Computed values

Calculations on Ti2Ta3 (space group C2/m) with SevenNet-0 (machine-learned potential) yield a GH of 12.90 GPa, a VRH-averaged elastic modulus E of 37.64 GPa, a Poisson's ratio from the Hill-averaged bulk and shear moduli of 0.459, a polycrystalline longitudinal sound velocity of 3.793 km/s, a polycrystalline transverse sound velocity of 1.042 km/s and a Debye temperature from elastic constants of 135.4 K.

With GGA-PBEsol, we obtain for NaFeS3 (space group R-3) a GH of 10.35 GPa, a VRH-averaged elastic modulus E of 28.60 GPa, an elastic modulus C11 of 88.27 GPa, an elastic modulus C12 of 65.34 GPa, an elastic modulus C13 of 20.83 GPa and an elastic modulus C33 of 36.88 GPa.

With PET-MAD-S 1.6 (machine-learned potential), we obtain for Hf2VB6 (space group P6/mmm) a GH of 207.4 GPa, a VRH-averaged elastic modulus E of 477.0 GPa, an elastic modulus C11 of 524.0 GPa, an elastic modulus C12 of 66.95 GPa, an elastic modulus C13 of 118.0 GPa and an elastic modulus C33 of 397.9 GPa.

Calculations on In7P2As3Sb2 (space group R3m) with GGA-PBEsol yield a GH of 24.32 GPa, a VRH-averaged elastic modulus E of 63.31 GPa, an elastic modulus C11 of 89.37 GPa, an elastic modulus C12 of 37.76 GPa, an elastic modulus C13 of 31.26 GPa and an elastic modulus C33 of 99.80 GPa.

With MACE-MPA-0 (machine-learned potential), we obtain for MgYRh2Si2 (space group P-3m1) a GH of 60.50 GPa, a VRH-averaged elastic modulus E of 154.2 GPa, an elastic modulus C11 of 223.7 GPa, an elastic modulus C12 of 87.34 GPa, an elastic modulus C13 of 60.35 GPa and an elastic modulus C33 of 176.3 GPa.

Calculations on Ta2Mn (space group I4/mmm) with PET-OMat-S (machine-learned potential) yield a GH of 91.64 GPa, a VRH-averaged elastic modulus E of 240.9 GPa, an elastic modulus C11 of 358.7 GPa, an elastic modulus C12 of 137.8 GPa, an elastic modulus C13 of 160.3 GPa and an elastic modulus C33 of 311.6 GPa.

With GGA-PBEsol, we obtain for Tl2SrPbBr6 (space group R3) a GH of 4.55 GPa, a VRH-averaged elastic modulus E of 12.70 GPa, a maximum zone-centre vibrational frequency of the computational cell of 144.1 cm⁻¹, a mixing energy relative to TlPbBr3 and TlSrBr3 in the R3c structure of 4.537 meV/atom, a Poisson's ratio from the Hill-averaged bulk and shear moduli of 0.396 and a polycrystalline longitudinal sound velocity of 2.245 km/s.

Calculations on Lu2Zr2S7 (space group Fd-3m) with r²SCAN yield a GH of 29.03 GPa, a VRH-averaged elastic modulus E of 78.21 GPa, an elastic modulus C11 of 149.2 GPa, an elastic modulus C12 of 53.25 GPa and an elastic modulus C44 of 20.48 GPa.

Calculations on Sc2Fe17 (space group R-3m) with MACE-MPA-0 (machine-learned potential) yield a GH of 69.28 GPa, a VRH-averaged elastic modulus E of 169.5 GPa, an elastic modulus C11 of 192.0 GPa, an elastic modulus C12 of 46.96 GPa, an elastic modulus C13 of 59.92 GPa and an elastic modulus C33 of 203.7 GPa.

Calculations on CaAl2S4 (space group I422) with GGA-PBEsol yield a GH of 25.87 GPa, a VRH-averaged elastic modulus E of 64.87 GPa, an elastic modulus C11 of 60.65 GPa, an elastic modulus C12 of 31.44 GPa and an elastic modulus C13 of 20.77 GPa.

With SevenNet-0 (machine-learned potential), we obtain for Zr4ZnSiC2 (space group P-6m2) a GH of 48.14 GPa, a VRH-averaged elastic modulus E of 128.4 GPa, an elastic modulus C11 of 196.4 GPa, an elastic modulus C12 of 97.50 GPa, an elastic modulus C13 of 102.8 GPa and an elastic modulus C33 of 165.1 GPa.

With MACE-MPA-0 (machine-learned potential), we obtain for NiCu9 (space group Cm) a GH of 49.71 GPa, a VRH-averaged elastic modulus E of 132.9 GPa, a Poisson's ratio from the Hill-averaged bulk and shear moduli of 0.337, a polycrystalline longitudinal sound velocity of 4.790 km/s, a polycrystalline transverse sound velocity of 2.376 km/s and a Debye temperature from elastic constants of 347.8 K.

With PET-OMat-S+D3(BJ) (machine-learned potential), we obtain for Cd5ZnS5Se (space group Cm) a GH of 17.53 GPa, a VRH-averaged elastic modulus E of 47.84 GPa, a Poisson's ratio from the Hill-averaged bulk and shear moduli of 0.364, a polycrystalline longitudinal sound velocity of 4.113 km/s, a polycrystalline transverse sound velocity of 1.901 km/s and a Debye temperature from elastic constants of 218.9 K.

Measurements on YVO4 (I41/amd) find a Young's modulus of 133 GPa, a C11 of 244.5 GPa (zircon, 300 K, ultrasonic), a C12 of 48.9 GPa, a C13 of 81.2 GPa and a C33 of 313.7 GPa (zircon, 300 K, ultrasonic). With GGA-PBEsol, we obtain for YVO4 (space group I41/amd) a GH of 50.70 GPa, a VRH-averaged elastic modulus E of 135.5 GPa, an elastic modulus C11 of 248.0 GPa, an elastic modulus C12 of 50.60 GPa, an elastic modulus C13 of 87.16 GPa and an elastic modulus C33 of 316.0 GPa.

Calculations on Rb6OTe2 (space group P-3m1) with GGA-PBEsol yield a GH of 9.35 GPa, a VRH-averaged elastic modulus E of 23.44 GPa, an elastic modulus C11 of 30.00 GPa, an elastic modulus C12 of 7.72 GPa and an elastic modulus C13 of 10.21 GPa.

Calculations on CdSnS3 (space group Pnma) with PET-OMAD-S (machine-learned potential) yield a GH of 19.61 GPa, a VRH-averaged elastic modulus E of 53.65 GPa, a Poisson's ratio from the Hill-averaged bulk and shear moduli of 0.368, a polycrystalline longitudinal sound velocity of 4.281 km/s, a polycrystalline transverse sound velocity of 1.956 km/s and a Debye temperature from elastic constants of 237.1 K.

Calculations on NpCuTe2 (space group P21/c) with PET-OMat-S (machine-learned potential) (remark: doubtful: it relaxed to a cell whose proportions differ from the given one's by over 8%) yield a GH of 20.60 GPa, a VRH-averaged elastic modulus E of 52.92 GPa, a Poisson's ratio from the Hill-averaged bulk and shear moduli of 0.285, a polycrystalline longitudinal sound velocity of 2.799 km/s, a polycrystalline transverse sound velocity of 1.536 km/s and a Debye temperature from elastic constants of 171.1 K.

With PET-OMat-S (machine-learned potential), we obtain for B2CTe (space group I-42d) a GH of 127.1 GPa, a VRH-averaged elastic modulus E of 302.8 GPa, an elastic modulus C11 of 322.7 GPa, an elastic modulus C12 of 51.42 GPa, an elastic modulus C13 of 106.2 GPa and an elastic modulus C33 of 300.2 GPa.

Calculations on Pt5GeP (space group P4/mmm) with MACE-MPA-0 (machine-learned potential) yield a GH of 40.88 GPa, a VRH-averaged elastic modulus E of 115.0 GPa, an elastic modulus C11 of 261.9 GPa, an elastic modulus C12 of 204.4 GPa, an elastic modulus C13 of 161.1 GPa and an elastic modulus C33 of 270.2 GPa.

Calculations on Ba2Ca3Ge (space group R-3m) with GGA-PBEsol yield a GH of 6.66 GPa, a VRH-averaged elastic modulus E of 17.86 GPa, an elastic modulus C11 of 26.64 GPa, an elastic modulus C12 of 16.49 GPa, an elastic modulus C13 of 11.70 GPa and an elastic modulus C33 of 34.43 GPa.

With PET-MAD-S 1.6 (machine-learned potential), we obtain for CuTlSSe (space group I212121) a GH of 21.12 GPa, a VRH-averaged elastic modulus E of 56.88 GPa, a Poisson's ratio from the Hill-averaged bulk and shear moduli of 0.346, a polycrystalline longitudinal sound velocity of 3.690 km/s, a polycrystalline transverse sound velocity of 1.788 km/s and a Debye temperature from elastic constants of 208.0 K.

Calculations on K2CaSnO4 (space group P2/m) with SevenNet-l3i5 (machine-learned potential) yield a GH of 43.99 GPa, a VRH-averaged elastic modulus E of 110.4 GPa, a Poisson's ratio from the Hill-averaged bulk and shear moduli of 0.255, a polycrystalline longitudinal sound velocity of 5.754 km/s, a polycrystalline transverse sound velocity of 3.301 km/s and a Debye temperature from elastic constants of 438.1 K.

Calculations on Cu2Ga2SeTe3 (space group C2) with PET-OMat-S (machine-learned potential) yield a GH of 23.60 GPa, a VRH-averaged elastic modulus E of 61.16 GPa, a Poisson's ratio from the Hill-averaged bulk and shear moduli of 0.296, a polycrystalline longitudinal sound velocity of 3.795 km/s, a polycrystalline transverse sound velocity of 2.043 km/s and a Debye temperature from elastic constants of 227.1 K.

With MACE-MPA-0 (machine-learned potential), we obtain for Cu2ZnGeSTe3 (space group Cm) a GH of 19.09 GPa, a VRH-averaged elastic modulus E of 50.62 GPa, a Poisson's ratio from the Hill-averaged bulk and shear moduli of 0.326, a polycrystalline longitudinal sound velocity of 3.676 km/s, a polycrystalline transverse sound velocity of 1.869 km/s and a Debye temperature from elastic constants of 211.0 K.

Calculations on Nb3Co4Al (space group P4/mmm) with MACE-MPA-0 (machine-learned potential) yield a GH of 72.55 GPa, a VRH-averaged elastic modulus E of 194.8 GPa, an elastic modulus C11 of 287.1 GPa, an elastic modulus C12 of 131.9 GPa, an elastic modulus C13 of 176.2 GPa and an elastic modulus C33 of 329.6 GPa.

Calculations on RuCo2NiAl2 (space group P3m1) with LDA (remark: doubtful) yield a GH of 98.95 GPa, a VRH-averaged elastic modulus E of 259.2 GPa, an elastic modulus C11 of 412.0 GPa, an elastic modulus C12 of 159.2 GPa, an elastic modulus C13 of 113.0 GPa and an elastic modulus C33 of 449.8 GPa.

With GGA-PBEsol, we obtain for HfSc7As4 (space group I-42m) a GH of 59.54 GPa, a VRH-averaged elastic modulus E of 148.1 GPa, a maximum zone-centre vibrational frequency of the computational cell of 312.9 cm⁻¹, a Poisson's ratio from the Hill-averaged bulk and shear moduli of 0.244, a polycrystalline longitudinal sound velocity of 5.555 km/s and a polycrystalline transverse sound velocity of 3.234 km/s.

With SevenNet-l3i5+D3(BJ) (machine-learned potential), we obtain for AgNa2LaI6 (space group R3) a GH of 4.10 GPa, a VRH-averaged elastic modulus E of 11.56 GPa, an elastic modulus C11 of 25.64 GPa, an elastic modulus C12 of 17.43 GPa, an elastic modulus C13 of 19.47 GPa and an elastic modulus C33 of 31.28 GPa.

With PET-OMAD-S (machine-learned potential), we obtain for Sn2Ge2Pb3 (space group R3m) a GH of 13.41 GPa, a VRH-averaged elastic modulus E of 35.95 GPa, an elastic modulus C11 of 56.65 GPa, an elastic modulus C12 of 28.33 GPa, an elastic modulus C13 of 26.09 GPa and an elastic modulus C33 of 65.19 GPa.

With PET-OMat-S (machine-learned potential), we obtain for Ga4AlAsP4 (space group Imm2) a GH of 46.74 GPa, a VRH-averaged elastic modulus E of 115.7 GPa, a Poisson's ratio from the Hill-averaged bulk and shear moduli of 0.238, a Vickers hardness predicted by an empirical model of 7.058 GPa, a polycrystalline longitudinal sound velocity of 5.893 km/s and a polycrystalline transverse sound velocity of 3.456 km/s.

With GGA-PBEsol, we obtain for Ag2ZnGeS3Te (space group Cm) a GH of 18.84 GPa, a VRH-averaged elastic modulus E of 51.31 GPa, a Poisson's ratio from the Hill-averaged bulk and shear moduli of 0.362, a polycrystalline longitudinal sound velocity of 4.057 km/s, a polycrystalline transverse sound velocity of 1.887 km/s and a Debye temperature from elastic constants of 223.6 K.

Calculations on BaPb4Te4S (space group Immm) with PET-OMat-S (machine-learned potential) yield a GH of 15.31 GPa, a VRH-averaged elastic modulus E of 40.38 GPa, a maximum zone-centre vibrational frequency of the computational cell of 147.5 cm⁻¹, a mixing energy relative to BaPb4Te5 and BaPb4S5 in the Immm structure of 9.091 meV/atom, a Poisson's ratio from the Hill-averaged bulk and shear moduli of 0.319 and a polycrystalline longitudinal sound velocity of 2.846 km/s.